orthorhombic calcium tin oxide, Sn$_\text{i}$ | DD-RSH-CAM | transition level ε(4+/2+) measured from the VBM: 3.28 eV | transition level ε(4+/2+) measured down from the CBM: 2.21 eV
monoclinic IrSiS [P2$_1$/c, no. 14] | r2SCAN meta-GGA | Pugh's ductility index (B/G): 1.65 | longitudinal acoustic velocity: 5.92 km/s | shear-wave speed c$_s$: 3.42 km/s | Debye velocity: 3.80 km/s | Debye temperature T$_D$: 450 K | κ$_{min}$: 1.1 W/(m K)
orthorhombic KPb$_2$AcCl$_8$ [Pmmm, no. 47] | r²SCAN+rVV10 | hole effective mass along a: 1.6 m₀ | b-axis hole mass m$_h$,b: 1.6 m₀ | effective hole mass along the crystallographic c axis: 1.9 m₀
orthorhombic Nb$_2$WCo$_4$Cu [Pmmm, no. 47] | DFT (PBEsol) | cell volume per atom: 12.6 A^3/atom
tetragonal Sr$_2$AuZn$_7$ [P$\bar{4}$m2, no. 115] | r2SCAN meta-GGA | unscreened plasma frequency: 5.35 eV | root-mean-square Fermi velocity: 6.73 ×10⁵ m/s | electrical resistivity times electron MFP: 12.5 ×10⁻¹⁶ Ω m² | lowest Drude plasma frequency: 4.47 eV | max. plasma freq.: 5.73 eV | ρ × λ (best axis): 10.6 ×10⁻¹⁶ Ω m²
orthorhombic Mg$_3$WN$_4$ [Pmn2$_1$, no. 31], Mg$_\text{W}$ | r²SCAN with HSE06 band edges | number of unpaired electrons in the -3 charge state: 1 | number of unpaired electrons in the -4 charge state: 0.00
monoclinic CuAu$_8$Ga$_2$ [C2/m, no. 12] | r2SCAN meta-GGA | unscreened free-electron (Drude) plasma energy: 5.96 eV | lowest principal unscreened plasma frequency: 4.69 eV | lowest-energy plasmon: 10.81 eV | Q$_{LSP}$ (−ε′/ε″) at 633 nm: 0.74 | solar absorptance of an opaque sample: 30 % | luminous transmittance of a 10 nm thick film: 31 %
tetragonal La$_2$Pd$_5$Sn$_2$ [P4/mmm, no. 123] | r2SCAN meta-GGA | unscreened free-electron (Drude) plasma energy: 4.10 eV | lowest-energy plasmon: 11.41 eV | Q$_{LSP}$ (−ε′/ε″) at 633 nm: 0.15 | solar absorptance of an opaque sample: 45 % | luminous transmittance of a 10 nm thick film: 32 % | spectral width of the hyperbolic regime: 0.00 eV
monoclinic Sc$_3$In$_3$Ga$_2$N$_8$ [P2/m, no. 10], under biaxial strain of -2.4% in the (010) plane | DFT (PBEsol) | energy relative to the unstrained structure: 17.09 meV/atom | average in-plane stress (tensile positive): -10.40 GPa
monoclinic In$_2$Ga$_4$SeS$_5$ [Cm, no. 8], applied [010]–[100] shear of +3.6% | r²SCAN+D3(BJ) | nearest-neighbor distance averaged over all atoms: 2.385 Å | distance from indium to the closest atom in its first coordination shell: 2.490 Å | largest In–ligand distance in the first coordination shell: 2.604 Å
monoclinic C$_9$H$_{15}$NO$_8$ [P2$_1$, no. 4] | HSE06 hybrid DFT | calculated band gap: 4.33 eV
orthorhombic BaCuScSe$_3$ [Cmcm, no. 63] | r²SCAN+rVV10 | modulus of rigidity: 34 GPa | Young's modulus (Y): 86 GPa
cubic GaAl$_3$N$_4$ [P$\bar{4}$3m, no. 215], p-type conduction | HSE06 with spin–orbit coupling | S at carrier concentration 1e+18 cm⁻³ and T = 300 K: 722 μV K⁻¹ | S at carrier concentration 1e+19 cm⁻³ and T = 300 K: 524 μV K⁻¹ | S at carrier concentration 1e+20 cm⁻³ and T = 300 K: 326 μV K⁻¹ | S at carrier concentration 1e+21 cm⁻³ and T = 300 K: 138 μV K⁻¹
hexagonal La$_3$TiSb$_5$ [P6$_3$/mcm, no. 193], under uniaxial strain of -1% in the [11$\bar{2}$0] direction | MS-PBEl (remark: doubtful) | mean density of states in a window of roughly ±0.4 eV centred on E$_F$: 0.404 states/eV per atom
monoclinic Sr$_2$CaAl$_2$As$_4$ [C2/m, no. 12], electrons in the conduction band | HSE06 with spin–orbit coupling | S at carrier concentration 1e+18 cm⁻³ and T = 300 K: -395 μV K⁻¹ | S at carrier concentration 1e+19 cm⁻³ and T = 300 K: -207 μV K⁻¹ | S at carrier concentration 1e+20 cm⁻³ and T = 300 K: -72 μV K⁻¹
hexagonal Mg$_3$NiRh$_2$Sn$_3$ [P$\bar{6}$2m, no. 189] | r2SCAN meta-GGA | volume-specific absorption cross-section σ$_{abs}$/V of a small sphere in H₂O (400–700 nm): 19 μm²/μm³ | volume-specific absorption cross-section σ$_{abs}$/V of a small sphere in H₂O (700–1350 nm): 4.4 μm²/μm³
β-bismuth monoiodide | r²SCAN+D3(BJ) | calculated largest eigenvalue gap in the neighborhood of the Fermi level: 0.942 eV | calculated electronic gap between occupied and empty levels: 0.942 eV [experimental value: band gap 0.14 eV (ARPES on cleaved)]
tetragonal LaNbGe [P4/nmm, no. 129] | optB86b-vdW | formation energy from the elements: -0.59 eV atom⁻¹
hexagonal V$_4$SnC$_2$P [P$\bar{6}$m2, no. 187] | r2SCAN meta-GGA | DOS at E$_F$ with SOC: 0.56 per eV per atom
Na(110) (Im$\bar{3}$m)/MgAl$_2$O$_4$(110) (Fd$\bar{3}$m) Schottky contact | r²SCAN+rVV10 with HSE06 band edges (remark: this method failed a lab check: a barrier's change between two metals on one substrate) | n-type Schottky barrier height: 2.37 eV | p-type Schottky barrier height: 4.90 eV
hexagonal Ti$_6$MnGe$_2$ [P$\bar{6}$2m, no. 189] | r2SCAN meta-GGA | spectral width of the hyperbolic regime: 0.00 eV | average interband contribution to Im(ε) in the 800–2500 nm range: 41
monoclinic Rb$_2$TlUCl$_8$ [P2/m, no. 10] | r²SCAN+U | convex hull distance ΔE$_{hull}$: 102 meV/atom | calculated density: 3.24 g/cc
HgBi2 [C2/c] | r²SCAN+rVV10 | volume-specific absorption cross-section σ$_{abs}$/V of a small sphere in H₂O (400–700 nm): 17 μm²/μm³ | volume-specific absorption cross-section σ$_{abs}$/V of a small sphere in H₂O (700–1350 nm): 1.7 μm²/μm³
tetragonal BaGaAlTe$_4$ [P4/nbm, no. 125], Mg$_\text{Al}$ | r²SCAN+rVV10 with HSE06 band edges | transition level ε(0/1-) measured from the VBM: 0.10 eV | transition level ε(0/1-) measured down from the CBM: 1.57 eV